First-principles data

Q: What does DFT-PBE give for the (100) surface of Th2S3-type Ti2O3 (space group Pnma) (3.9 Å film)?
A: The surface electron affinity (EA) is 4.01 eV.

Q: What does G0W0 with the Bethe-Salpeter equation (from r2SCAN) give for CsSc(SH)4 (space group I-4, #82)?
A: The lowest direct exciton energy (G0W0+BSE) is 4.53 eV and the theoretical binding energy of the exciton associated with the optical gap is 1.54 eV.

Q: What does r2SCAN+rVV10 give for CsNaSe (space group P4/nmm, #129)?
A: The ρ_calc is 3.96 g/cm³, the formation energy with respect to competing phases is -53 meV atom⁻¹ and the crystal binding energy relative to isolated atoms is 2.88 eV atom⁻¹.

Task: estimate the DFT-PBEsol result for NaCl-type ScAs (at a pressure of 15 GPa) (remark: without LO-TO splitting).
Answer: highest phonon wavenumber at q = 0 (without LO–TO splitting) 312 cm-1

Task: estimate the DFT-PBEsol result for NbCu (space group P63/mmc, #194).
Answer: frequency of the lowest Γ-point optical mode (negative values denote imaginary frequencies) 139.6 cm-1

Q: What does TPSS give for Hf2NbC2N (space group I4mm, #107) (remark: doubtful: it includes the strain energy of another functional's geometry)?
A: The formation enthalpy is -1.24 eV atom⁻¹.

Task: estimate the DFT-PBE result for BaMg2P2 (space group P-3m1, #164).
Answer: theoretical lowest direct bandgap 1.795 eV

Task: estimate the DFT-HSE06 result for Ba5Zr5Ge2S19 (space group P21/m, #11).
Answer: theoretical energy band gap 1.86 eV

Task: estimate the DFT-PBEsol result for antifluorite Li2S (space group Fm-3m, #225) (at a pressure of 5 GPa).
Answer: incompressibility 61 GPa
Experiment gives Li2S (Fm-3m) at ambient pressure a bulk modulus of 41 GPa.

Q: What does DFT-PBE give for W2MoO9 (space group Cmmm, #65) (biaxially strained by +0.75% in the (001) plane)?
A: The E_strained − E_unstrained is 2.066 meV atom⁻¹ and the mean in-plane normal stress in the tension-positive convention is 3.200 GPa.

Task: estimate the r2SCAN+rVV10 result for AgBe3S4 (space group R3m, #160).
Answer: ρ_calc 3.44 g/cm³, crystal binding energy relative to isolated atoms 4.24 eV atom⁻¹ and N(EF) 0.292 per eV per atom

Task: estimate the DFT-r2SCAN result for FeSn2S5 (space group C2221, #20).
Answer: theoretical energy band gap 0.46 eV

Q: What does DFT-PBEsol give for zinc blende BP?
A: The CBM effective mass is 0.31 m0.
As measured, it has an electron mass of 0.67 m_e (zincblende, 300 K).

Q: What does DFT-r2SCAN give for Li3Ta2S4Cl (space group R-3m, #166)?
A: The ρ_calc is 5.77 g/cm³ and the crystal binding energy relative to isolated atoms is 4.91 eV atom⁻¹.

Q: What does SevenNet-l3i5 (machine-learned potential) give for Se (space group Pm-3m, #221)?
A: The incompressibility is 77 GPa.
Experiment gives Se (phase not stated) a bulk modulus of 9.1 GPa (298 K, isothermal).

Q: What does r2SCAN+rVV10 give for CdIn4I2Br4 (space group P4/mnc)?
A: The mean atomic volume is 32.3 Å³ per atom.

Q: What does r2SCAN+rVV10 give for U3Os3Sb4 (space group I-42d, #122)?
A: The ρ_calc is 13.23 g/cm³, the formation energy with respect to competing phases is 183 meV atom⁻¹, the crystal binding energy relative to isolated atoms is 5.75 eV atom⁻¹ and the N(EF) is 1.25 per eV per atom.

Q: What does r2SCAN+rVV10 give for Ca3YSb3 (space group R3c)?
A: The ρ_calc is 4.63 g/cm³, the formation energy with respect to competing phases is -29 meV atom⁻¹ and the crystal binding energy relative to isolated atoms is 4.07 eV atom⁻¹.

Task: estimate the DFT-r2SCAN result for Si3O5(OH)2 (space group C2, #5).
Answer: mean atomic volume 12.0 Å³ per atom

Task: estimate the DFT-r2SCAN result for Na2PtO3 (space group C2/m, #12).
Answer: mean atomic volume 11.2 Å³ per atom
Measurements on Na2PtO3 (C2/c) find a volume of 11.23 Å³/atom (diffraction).

Task: estimate the DFT-PBEsol result for LaPt5 (space group P6/mmm, #191).
Answer: average DOS within approximately ±0.2 eV of the Fermi level 0.717 states/eV per atom, Drude ħω_p (rms average over x, y and z) 4.929 eV, ħω_p,ab 4.231 eV, ħω_p,c 6.089 eV, orientation-averaged ρλ product 10.68 10⁻¹⁶ Ω m² and resistivity–mean free path product in the basal plane 14.10 10⁻¹⁶ Ω m²

Task: estimate the DFT-PBE result for LiGdO2 (space group P21/c).
Answer: ρ_calc 6.94 g/cm³, formation energy with respect to competing phases 20 meV atom⁻¹ and crystal binding energy relative to isolated atoms 5.72 eV atom⁻¹

Q: What does DFT-r2SCAN give for MgPt2Bi (space group Fm-3m, #225)?
A: The incompressibility is 127 GPa.

Task: estimate the r2SCAN+rVV10 result for NaICl4 (space group I4/mcm, #140).
Answer: static k value 11.2

Q: What does HSE06 with charge correction, and PBE+U band edges corrected to HSE06 give for Sr–O in GaN?
A: The defect level above the VBM is 0.6244 eV.

Task: estimate the DFT-PBEsol result for SbAl2P2As (space group P3m1).
Answer: frequency of the lowest Γ-point optical mode (negative values denote imaginary frequencies) 19.77 cm-1

Task: estimate the PW91 result for CaPb3Te4 (space group Pm-3m, #221) (remark: doubtful: it includes the strain energy of another functional's geometry).
Answer: formation energy referenced to the Fm-3m phases of CaTe and PbTe 5.293 meV atom⁻¹

Task: estimate the PET-OMAD-S (machine-learned potential) result for HfWAlC (space group P-6m2).
Answer: frequency of the lowest Γ-point optical mode (negative values denote imaginary frequencies) 57.84 cm-1

Task: estimate the PBE0 result for ordered Ge0.25Si0.75 (space group P-4m2, #115).
Answer: theoretical energy band gap 1.75 eV

Q: What does DFT-r2SCAN give for KGdS4 (space group P4/nbm, #125)?
A: The theoretical energy band gap is 1.44 eV.

Q: What does r2SCAN+rVV10 give for CsTaI6 (space group R-3m, #166)?
A: The formation enthalpy is -0.79 eV atom⁻¹.

Q: What does DFT-PBEsol give for InB3N4 (space group P-43m)?
A: The incompressibility is 277 GPa.